DFT results

When tetragonal NiAu4Cu (space group P4/mmm) is calculated with DFT-HSE06 (remark: without LO-TO splitting), the highest zone-center phonon frequency is 209 cm⁻¹. We ran r2SCAN+rVV10 on rhombohedral CdIn4As4Se (space group R3m) (remark: without LO-TO splitting) and found that its highest zone-center phonon frequency is 227 cm⁻¹. We ran r2SCAN+D3(BJ) on Na2CaCl4 (space group C2/m) (remark: without LO-TO splitting) and found that its highest zone-center phonon frequency is 275 cm⁻¹. We ran CHGNet 0.3.0 (machine-learned potential) on orthorhombic Ti5Ru (space group Cmmm) (+2% uniaxial strain along [100]) (remark: doubtful: it relaxed to a cell whose proportions differ from the given one's by over 8%; without LO-TO splitting) and found that its highest zone-center phonon frequency is 193 cm⁻¹. When SrNiCu2 (space group R3m) is calculated with PET-OMat-S (machine-learned potential) (remark: without LO-TO splitting), the highest zone-center phonon frequency is 247 cm⁻¹. We ran PET-OMat-S (machine-learned potential) on orthorhombic PtGe2 (space group Pnnm) (remark: without LO-TO splitting) and found that its highest zone-center phonon frequency is 233 cm⁻¹. When NbCu (space group P4/mmm) is calculated with AM05 (remark: without LO-TO splitting), the highest zone-center phonon frequency is 240 cm⁻¹. When tetragonal MgTl2CdF6 (space group P4/mmm) is calculated with GAM (remark: without LO-TO splitting), the highest zone-center phonon frequency is 487 cm⁻¹. When HgSnN2 (space group I-42d) (on the lattice of CdSnN2) is calculated with DFT-r2SCAN (remark: without LO-TO splitting), the highest zone-center phonon frequency is 705 cm⁻¹. When hexagonal InAl3Te4 (space group P63mc) is calculated with r2SCAN+D3(BJ) (remark: without LO-TO splitting), the highest zone-center phonon frequency is 437 cm⁻¹. We ran PET-OMAD-S (machine-learned potential) on SrY2Te4 (space group P2/m) (remark: without LO-TO splitting) and found that its highest zone-center phonon frequency is 188 cm⁻¹. When stillwellite-type SrBAsO5 is calculated with DFT-r2SCAN (remark: has imaginary modes; without LO-TO splitting), the highest zone-center phonon frequency is 1158 cm⁻¹. We ran r2SCAN+rVV10 on monoclinic SiAs (remark: without LO-TO splitting) and found that its highest zone-center phonon frequency is 521 cm⁻¹. When orthorhombic Na2CuBi (space group Cmcm) is calculated with SevenNet-0 (machine-learned potential) (remark: without LO-TO splitting), the highest zone-center phonon frequency is 221 cm⁻¹. We ran DFT-r2SCAN on hexagonal Ru7B3 (space group P63mc) (remark: without LO-TO splitting) and found that its highest zone-center phonon frequency is 650 cm⁻¹. We ran MACE-MPA-0 (machine-learned potential) on rhombohedral InGa4As2P3 (space group R3m) (remark: without LO-TO splitting) and found that its highest zone-center phonon frequency is 353 cm⁻¹. When rhombohedral Ba2NiCd (space group R3m) is calculated with DFT-r2SCAN (remark: without LO-TO splitting), the highest zone-center phonon frequency is 145 cm⁻¹. We ran DFT-r2SCAN on rhombohedral Ag6CrF12 (space group R-3) (remark: without LO-TO splitting) and found that its highest zone-center phonon frequency is 513 cm⁻¹. When tetragonal BaCa4Cd (space group P4/mmm) (+3% biaxial strain in the (001) plane, other dimensions held) is calculated with PET-OMAD-S (machine-learned potential) (remark: without LO-TO splitting), the highest zone-center phonon frequency is 156 cm⁻¹. We ran PET-MAD, harmonic, on a structure that the potential relaxed and DFT didn't on monoclinic Na2Ti3O7 (space group P21/m) (remark: without LO-TO splitting) and found that its highest zone-center phonon frequency is 881 cm⁻¹. When a sheet of WS2 is calculated with WC (remark: without LO-TO splitting), the highest zone-center phonon frequency is 435 cm⁻¹. When orthorhombic PtNiGeSi (space group Pmc21) is calculated with SevenNet-0 (machine-learned potential) (remark: without LO-TO splitting), the highest zone-center phonon frequency is 344 cm⁻¹. We ran DFT-PBEsol on cotunnite HfO2 (space group Pnma) (+2.4% biaxial strain in the (001) plane, other dimensions held) (remark: without LO-TO splitting) and found that its highest zone-center phonon frequency is 661 cm⁻¹. In experiments on unstrained HfO2 (P21/c), the highest zone-centre phonon is 773 cm⁻¹ (Raman scattering). When tetragonal CaAgZnF6 (space group P42nm) is calculated with DFT-r2SCAN (remark: has imaginary modes; without LO-TO splitting), the highest zone-center phonon frequency is 492 cm⁻¹.